First-principles data

With DFT (r2SCAN), we obtain for alpha-SnO [P4/nmm] a theoretical band gap of 0.37 eV. As measured, it has a band gap of 0.7 eV (indirect, optical absorption).

Calculations on cubic NaF(100) on 4H SiC(10-10) with r2SCAN+rVV10 yield a work of separation of 0.945 J/m², a shortest distance across of 1.74 Å and an interface dipole of -2.16 eV.

Calculations on a neutral Ag-on-Au antisite in Pd6AuAg [P4/mmm] (32-atom cell, from the pure elements) with hybrid DFT (HSE06) (remark: doubtful: it includes the strain energy of another functional's geometry) yield a defect formation energy of 0.04 eV.

Calculations on YCoNiAs2 [No. 129] with SOGGA yield a density of states within about 0.2 eV of the Fermi level of 0.488 states/eV per atom.

With DFT (r2SCAN), we obtain for LiUNbO6 [No. 14] (at T = 300 K) a median free path (heat carriers) of 25 nm, a median speed (heat carriers) of 2.5 km/s and a median lifetime (heat carriers) of 7.3 ps.

Calculations on Cs2Hg2UBr6 [No. 12] with r2SCAN+rVV10 yield an effective density of valence states at 300 K of 7.4e+20 per cm³, a distance to the next valence band of its spin of 0.00 eV and a distance to the valence top of the other spin of 0.57 eV.

Calculations on SrY2PtO5 [No. 127] with DFT (r2SCAN) yield a mean Bader basin volume (Sr) of 17.1 Å³, a mean Bader basin volume (Y) of 11.8 Å³, a mean Bader basin volume (Pt) of 18.5 Å³ and a mean Bader basin volume (O) of 12.6 Å³.

Calculations on Ca6PtAu5 [No. 65] with DFT (r2SCAN) yield a states at the Fermi level of 0.63 per eV per atom.

Calculations on Mn3ZnGa2 [No. 123] with DFT (r2SCAN) yield a magnetisation of 0.48 T and a spin polarisation at Fermi level of -9 %.

With DFT (r2SCAN), we obtain for Ba2AgIn4Ga3 [No. 115] a mean Bader basin volume (Ba) of 28.3 Å³, a mean Bader basin volume (Ag) of 25.3 Å³, a mean Bader basin volume (In) of 27.0 Å³ and a mean Bader basin volume (Ga) of 24.6 Å³.

Calculations on Cs2Pb2Po(CO3)F2 [P-6m2] with DFT (r2SCAN) yield a net moment of 0.00 μB per atom.

Calculations on a neutral Ni vacancy defect (Vac_Ni) (site 1 of 3) in MoNi7 [No. 187] (supercell of 24 atoms, under molybdenum-rich conditions) with vdW-DF3-opt2 (remark: doubtful: it includes the strain energy of another functional's geometry) yield a defect formation energy of 1.41 eV.

Calculations on HfVAs [No. 62] with DFT (r2SCAN) yield an elastic constant (C11) of 254 GPa, an elastic constant (C12) of 114 GPa, an elastic constant (C22) of 225 GPa, an elastic constant (C23) of 77.7 GPa and an elastic constant (C33) of 271 GPa.

Calculations on electron transport in scheelite-type calcium selenate with HSE06 + spin-orbit coupling yield a highest power factor over relaxation time (300 K) of 2.9 ×10¹⁰ W/(m K² s), a highest power factor over relaxation time (600 K) of 8.0 ×10¹⁰ W/(m K² s) and a highest power factor over relaxation time (900 K) of 14 ×10¹⁰ W/(m K² s).

Calculations on Ag3CuS2 [No. 1] with DFT (r2SCAN) yield an electron density of states mass of 0.34 m_e, an effective density of conduction states at 300 K of 5e+18 per cm³, a distance to the next conduction band of 0.32 eV, a hole mass of 0.64 m_e, a hole density of states mass of 0.79 m_e and an effective density of valence states at 300 K of 1.8e+19 per cm³.

With r2SCAN+rVV10, we obtain for YPoI [No. 59] an electron mass within layers of 0.52 m_e, an electron density of states mass of 1.2 m_e, an effective density of conduction states at 300 K of 3.4e+19 per cm³, a distance to the next conduction band of 0.00 eV, a hole mass of 0.47 m_e and a hole mass within layers of 0.31 m_e.

With r2SCAN + spin-orbit coupling, we obtain for hole transport in Al2WO6 [No. 162] a highest power factor over relaxation time (with a coefficient of at least 100 microvolt per K, 300 K) of 8.8 ×10¹⁰ W/(m K² s).

Calculations on the (001) surface plane of kukharenkoite-(La) (Ba2La(CO3)3F) (O-terminated, with C beneath, from the bulk band edges) with hybrid DFT (HSE06) yield a surface electron affinity of 0.27 eV.

With r2SCAN+rVV10, we obtain for bismoclite (bismuth oxychloride) (at T = 600 K) a frequency below which heat is carried in 100 nm grains (50%) of 68 cm-1 and a frequency below which heat is carried in 100 nm grains (90%) of 366 cm-1.

Calculations on C10H8Cl2F2N2Pt [No. 2] with HISS yield a mean electron mass of 2.77 electron masses.

Calculations on Sc6IrO12 [R-3] (at 600 K) with DFT (r2SCAN) yield a frequency below which heat is carried (50%) of 69 cm-1 and a frequency below which heat is carried (90%) of 267 cm-1.

With DFT (r2SCAN), we obtain for Ti6Al2H [No. 225] a density of 4.27 g/cm³, an energy above competing phases of 7 meV/atom, a cohesive energy of 4.52 eV/atom and a states at Fermi level of 0.57 per eV per atom.

With DFT (r2SCAN), we obtain for CoPd3Cu [No. 12] a net moment of 0.56 μB per atom.

With r2SCAN+rVV10, we obtain for SiSeS [No. 65] (at T = 600 K) a median speed (heat carriers along the worst direction) of 1.1 km/s and a median lifetime (heat carriers along the worst direction) of 3.9 ps.

With r2SCAN+U, we obtain for NiTa2Te2O10 [No. 2] (at T = 300 K) a frequency below which heat is carried in 100 nm grains (50%) of 66 cm-1 and a frequency below which heat is carried in 100 nm grains (90%) of 320 cm-1.

Calculations on Hf4Mn5NiSi2 [No. 38] (double counting: fixed, bands: r2scan, kelvin: 600) with r2SCAN+DMFT at 600 K with a fixed double counting, paramagnetic yield a paramagnet's gap by DMFT of 0.0 eV, a paramagnet's largest lasting local moment along one axis by DMFT of 0.93 μB and a largest instantaneous local moment along one axis by DMFT of 2.20 μB.

Calculations on CuPt-ordered In0.5Ga0.5P with DFT (r2SCAN) yield a binding energy of a hydrogen-like donor of 10.3 meV, an orbital radius of a hydrogen-like donor of 56.4 Å and a static permittivity that screens a point charge of 12.3.

With HSE06 + spin-orbit coupling, we obtain for an InxAl1−xN (x = 0.1875)/AlxGa1−xN (x = 0.125) heterostructure, (0001) orientation, at the in-plane lattice constant of ZnO (remark: this method failed a lab check: barrier for holes) a hole barrier from the first layer into the second of -0.184 eV.

With AM05, we obtain for θ-tantalum nitride [No. 187] a volume of 10.6 Å³ per atom. Experiment gives TaN (P-6m2) a volume of 10.78 Å³/atom (diffraction).

With r2SCAN+rVV10, we obtain for gamma-sulfur trioxide trimer a density of 2.46 g/cm³, an energy above competing phases of 9 meV/atom and a cohesive energy of 4.06 eV/atom. When it is measured, the density is 2290 kg/m³ (gamma, 263 K). When SO3 (phase not stated) is measured, the cohesive energy is 1480.8 kJ/mol (enthalpy of atomisation at 298 K).

Calculations on ScIrO4 [No. 14] with hybrid DFT (HSE06) yield a theoretical least direct gap of 1.34 eV.

Calculations on the (021) surface plane of MgSn2As2 [No. 36] with r2SCAN+rVV10 (remark: may be polar) yield a surface energy of 0.56 J/m².